{"formula": "LaAlO3", "sg": "I4/mcm", "xc": "HSE", "electronic permittivity": 4.18, "refractive index": 2.04, "birefringence": 0.021, "reflectance below the gap": 0.118, "electronic polarisability [Å³ per formula unit]": 6.70, "observed": "LaAlO3 (perovskite, R-3c): electronic permittivity 4.51 (single crystal, FTIR reflectivity with factorized TO-LO fit); LaAlO3 (phase not stated): refractive index 4.98 (at 299792 nm, at 1 THz)"}
{"formula": "monoclinic InNa₅S₄", "sg": "P2₁/m", "xc": "HSE", "electronic permittivity": 3.66, "refractive index": 1.91, "birefringence": 0.040, "reflectance below the gap": 0.098, "electronic polarisability [Å³ per formula unit]": 26.0}
{"formula": "tetragonal Rb₂CuCl₄·2H₂O", "sg": "P4₂/mnm", "xc": "HSE", "electronic permittivity": 2.64, "refractive index": 1.63, "birefringence": 0.014, "reflectance below the gap": 0.057, "electronic polarisability [Å³ per formula unit]": 19.7, "observed": "refractive index 1.621 (at 589 nm, along c, grain immersion in white light)"}
{"formula": "monoclinic O₈P₂PbSn", "sg": "P2₁/c", "xc": "r²SCAN", "electronic permittivity": 3.25, "ionic permittivity": 9.34, "refractive index": 1.80, "birefringence": 0.017, "reflectance below the gap": 0.082, "electronic polarisability [Å³ per formula unit]": 16.3}
{"formula": "Ca4As2Te", "sg": "Fd-3m", "xc": "HSE", "electronic permittivity": 5.07, "refractive index": 2.25, "birefringence": 0.000, "reflectance below the gap": 0.148, "electronic polarisability [Å³ per formula unit]": 33.4}
{"formula": "cubic F₆VZr", "sg": "Fm3̄m", "xc": "HSE", "electronic permittivity": 2.19, "refractive index": 1.48, "birefringence": 0.000, "reflectance below the gap": 0.038, "electronic polarisability [Å³ per formula unit]": 9.24}
{"formula": "tetragonal Cu₂MoTe₄", "sg": "I4̄2m", "xc": "r2SCAN and r2SCAN+rVV10", "electronic permittivity": 12.3, "ionic permittivity": 0.57, "refractive index": 3.50, "birefringence": 0.255, "reflectance below the gap": 0.309, "electronic polarisability [Å³ per formula unit]": 36.4}
{"formula": "monoclinic Ca₅CuO₆", "sg": "C2/m", "xc": "r2SCAN and HSE06", "electronic permittivity": 3.69, "ionic permittivity": 18.9, "refractive index": 1.92, "birefringence": 0.038, "reflectance below the gap": 0.100, "electronic polarisability [Å³ per formula unit]": 17.7}
{"formula": "monoclinic Al₁₀O₁₉Si₂", "sg": "Pm", "xc": "HSE", "electronic permittivity": 2.59, "refractive index": 1.61, "birefringence": 0.041, "reflectance below the gap": 0.055, "electronic polarisability [Å³ per formula unit]": 28.7}
{"formula": "monoclinic AgAuBaF₆", "sg": "C2", "xc": "HSE", "electronic permittivity": 2.93, "refractive index": 1.71, "birefringence": 0.217, "reflectance below the gap": 0.069, "electronic polarisability [Å³ per formula unit]": 14.5}
{"formula": "rhombohedral Ag₆O₆Te", "sg": "R3̄", "xc": "r²SCAN", "electronic permittivity": 6.12, "ionic permittivity": 8.12, "refractive index": 2.47, "birefringence": 0.040, "reflectance below the gap": 0.180, "electronic polarisability [Å³ per formula unit]": 28.0}
{"formula": "hexagonal Br₃CsV", "sg": "P6₃/mmc", "xc": "HSE", "electronic permittivity": 3.30, "refractive index": 1.82, "birefringence": 0.090, "reflectance below the gap": 0.084, "electronic polarisability [Å³ per formula unit]": 16.0}
{"formula": "hexagonal BaCa₂In₆O₁₂", "sg": "P6̄", "xc": "HSE", "electronic permittivity": 4.02, "refractive index": 2.00, "birefringence": 0.028, "reflectance below the gap": 0.112, "electronic polarisability [Å³ per formula unit]": 33.1}
{"formula": "monoclinic MgMnO₁₂P₃Ti", "sg": "Cc", "xc": "PBEsol+U", "electronic permittivity": 3.94, "ionic permittivity": 7.13, "refractive index": 1.98, "birefringence": 0.067, "reflectance below the gap": 0.109, "electronic polarisability [Å³ per formula unit]": 25.6}